First-principles data

Q: What does r²SCAN give for As4 Ba1 Cu2 Sr1 (space group Amm2, No. 38)?
A: The V$_{zz}$(Ba) is 1.79 ×10²¹ V/m², the electric field gradient asymmetry η at the barium nucleus is 0.21, the modulus of the barium nuclear quadrupole coupling e²Qq/h is 10.2 MHz, the frequency of the uppermost Ba NQR line is 5.15 MHz, the V$_{zz}$(Sr) is 1.33 ×10²¹ V/m² and the electric field gradient asymmetry η at the strontium nucleus is 0.16.

Task: estimate the r2SCAN+rVV10 result for C$_{15}$H$_{15}$BrN$_{4}$ (space group P2$_{1}$/m, No. 11).
Answer: V$_{zz}$(Br) 2.16 ×10²¹ V/m², electric field gradient asymmetry η at the bromine nucleus 0.08, modulus of the bromine nuclear quadrupole coupling e²Qq/h 16.1 MHz and frequency of the uppermost Br NQR line 8.07 MHz

Q: What does r²SCAN give for Ho3 Ni6 Si2 (space group Im-3m, No. 229)?
A: The V$_{zz}$(Ni) is 1.93 ×10²¹ V/m², the electric field gradient asymmetry η at the nickel nucleus is 0.35, the modulus of the nickel nuclear quadrupole coupling e²Qq/h is 7.58 MHz, the frequency of the uppermost Ni NQR line is 3.86 MHz, the V$_{zz}$(Si) is -0.39 ×10²¹ V/m² and the electric field gradient asymmetry η at the silicon nucleus is 0.00.

Q: What does r2SCAN+rVV10 give for Am1 Cl6 Cu1 Rb2 (space group C2/m, No. 12)?
A: The V$_{zz}$(Rb) is -0.82 ×10²¹ V/m², the electric field gradient asymmetry η at the rubidium nucleus is 0.83, the modulus of the rubidium nuclear quadrupole coupling e²Qq/h is 2.64 MHz, the frequency of the uppermost Rb NQR line is 1.46 MHz, the V$_{zz}$(Cu) is -3.88 ×10²¹ V/m² and the electric field gradient asymmetry η at the copper nucleus is 0.13.

Q: What does r²SCAN give for Co1 Cu3 Hf4 (space group Pmm2, No. 25)?
A: The V$_{zz}$(Co) is 4.89 ×10²¹ V/m², the electric field gradient asymmetry η at the cobalt nucleus is 0.09, the modulus of the cobalt nuclear quadrupole coupling e²Qq/h is 49.6 MHz and the frequency of the uppermost Co NQR line is 10.6 MHz.

Q: What does r²SCAN give for In2 Rh1 Y1 (space group Cmcm, No. 63)?
A: The V$_{zz}$(Y) is 8.08 ×10²¹ V/m², the electric field gradient asymmetry η at the yttrium nucleus is 0.85, the V$_{zz}$(Rh) is 4.70 ×10²¹ V/m², the electric field gradient asymmetry η at the rhodium nucleus is 0.90, the V$_{zz}$(In) is 8.70 ×10²¹ V/m² and the electric field gradient asymmetry η at the indium nucleus is 0.24.

Q: What does r²SCAN give for silica (space group I-43m, No. 217)?
A: The V$_{zz}$(Si) is -0.75 ×10²¹ V/m², the electric field gradient asymmetry η at the silicon nucleus is 0.00, the V$_{zz}$(O) is 9.30 ×10²¹ V/m², the electric field gradient asymmetry η at the oxygen nucleus is 0.15, the modulus of the oxygen nuclear quadrupole coupling e²Qq/h is 5.76 MHz and the frequency of the uppermost O NQR line is 1.72 MHz.
In experiments on SiO2 (P41212), the field gradient asymmetry is 0.125 (for O) and the quadrupole coupling is 5.3 MHz (for O, for ¹⁷O).

Q: What does r²SCAN give for Hf5 Nb1 Zn4 (space group P4/mmm, No. 123)?
A: The V$_{zz}$(Nb) is 7.99 ×10²¹ V/m², the electric field gradient asymmetry η at the niobium nucleus is 0.00, the modulus of the niobium nuclear quadrupole coupling e²Qq/h is 61.8 MHz and the frequency of the uppermost Nb NQR line is 10.3 MHz.

Q: What does r²SCAN give for Ag3 As4 Mg1 Sr2 (space group P-4m2, No. 115)?
A: The V$_{zz}$(Sr) is 1.32 ×10²¹ V/m², the electric field gradient asymmetry η at the strontium nucleus is 0.12, the modulus of the strontium nuclear quadrupole coupling e²Qq/h is 9.76 MHz, the frequency of the uppermost Sr NQR line is 1.63 MHz, the V$_{zz}$(Mg) is -0.12 ×10²¹ V/m² and the electric field gradient asymmetry η at the magnesium nucleus is 0.00.

Q: What does r²SCAN give for Li1 O6 Os1 W1 (space group P4$_{2}$nm, No. 102)?
A: The V$_{zz}$(Li) is 0.098 ×10²¹ V/m², the electric field gradient asymmetry η at the lithium nucleus is 0.63, the modulus of the lithium nuclear quadrupole coupling e²Qq/h is 0.095 MHz, the frequency of the uppermost Li NQR line is 0.051 MHz and the V$_{zz}$(W) is -3.46 ×10²¹ V/m².

Q: What does r2SCAN+rVV10 give for K2PbS2 (space group P21/c)?
A: The V$_{zz}$(Pb) is -23.1 ×10²¹ V/m² and the electric field gradient asymmetry η at the lead nucleus is 0.44.

Task: estimate the r²SCAN result for Ag1 Ga1 N1 Sr2 (space group P2$_{1}$/m, No. 11).
Answer: V$_{zz}$(N) 0.88 ×10²¹ V/m², electric field gradient asymmetry η at the nitrogen nucleus 0.31, modulus of the nitrogen nuclear quadrupole coupling e²Qq/h 0.434 MHz and frequency of the uppermost N NQR line 0.359 MHz